First-principles data

Formula, Space group, System, Theory, Average volume per atom [Å3/atom], measured
β-Sn, -, -, GFN1-xTB (tight binding), 22.3, "volume 27.06 Å³/atom (298 K, diffraction)"
cubic lithium fluoride (LiF), "Fm-3m, cubic", uniaxial strain ε = +1% along [001], r²SCAN, 7.9, unstrained LiF (Fm-3m): volume 8.17 Å³/atom (diffraction)
trigonal Te2MoO9, "P-3m1, trigonal", -, GGA-PBEsol, 13.5, -
rhombohedral Zr2InNS2, "R-3m, rhombohedral", -, r²SCAN+rVV10, 19.1, -
tetragonal Li-Re-Ni-Al compound LiReNiAl3, "P4mm, tetragonal", -, r²SCAN+rVV10, 13.4, -
fcc Ca, Fm-3m, -, DFT-LDA, 37.9, "volume 43.93 Å³/atom (298 K, diffraction)"
cubic niobium nitride (NbN), "Fm-3m, cubic", -, GGA-PBEsol, 10.5, volume 10.57 Å³/atom (diffraction)
cubic magnesium silver gold antimonide (Mg4AgAu3Sb4), "P-43m, cubic", -, PET-OMAD-S (machine-learned potential), 22.5, -